K₂AcRu₂O₇ (space group No. 139)
functional: r²SCAN
calculated band gap: 0.00 eV

PdPaI₆ (space group No. 12)
functional: HSE06
calculated band gap: 1.31 eV

ordered Mg₀.₄Cd₀.₄Hg₀.₂Se (space group No. 44)
functional: HSE06
calculated band gap: 1.90 eV

CrF₂ (space group No. 14)
functional: revTPSS
calculated band gap: 1.14 eV

ordered Al₀.₅In₀.₅N (space group No. 115), +3% axial strain along [100] at fixed cross-section
functional: r2SCAN+D3(BJ)
calculated band gap: 1.35 eV
experiment: Al0.5In0.5N (alloy, wurtzite, P63mc): optical gap = 2.56 eV (film, sputtered on sapphire, degenerate n-type 10^20-10^21 cm-3, Burstein-Moss shifted)

CdInIO6 (space group P-31c)
functional: HSE06
calculated band gap: 2.86 eV

α-Cr₂O₃
functional: HSE06
calculated band gap: 4.52 eV
experiment: band gap = 3.5 eV (eskolaite)

ordered In₀.₅Ga₀.₅N (space group No. 160)
functional: HSE06@PBE
calculated band gap: 1.15 eV
experiment: In0.5Ga0.5N (alloy, wurtzite, P63mc): band gap = 1.75 eV (film, 295 K, optical absorption)

Li (space group Im-3m), -1.2% uniaxial strain along [001]
functional: HSE06
calculated band gap: 0.00 eV
experiment: unstrained Li (bcc, Im-3m): band gap = 0 eV (a metal, no gap)

MnRuRhGe (space group No. 216), -3% equibiaxial strain in (001), other strain components zero
functional: PBEsol
calculated band gap: 0.00 eV

CaLa2YIn8 (space group R3m)
functional: r²SCAN
calculated band gap: 0.00 eV

BiCrSnO₆ (space group No. 102)
functional: HSE06
calculated band gap: 1.88 eV

CeTeO₅ (space group No. 15)
functional: HSE06
calculated band gap: 2.99 eV

ScTa₂Ir₉ (space group No. 123)
functional: r²SCAN
calculated band gap: 0.00 eV

Ca₃N₂ (space group No. 62)
functional: r²SCAN
calculated band gap: 1.67 eV
experiment: Ca3N2 (α, anti-bixbyite, Ia-3): band gap = 1.55 eV

ordered MoSe₀.₂₅Te₁.₇₅ (space group No. 156), (0001)-plane biaxial strain: -1.2%
functional: PBE0@PBE
calculated band gap: 1.68 eV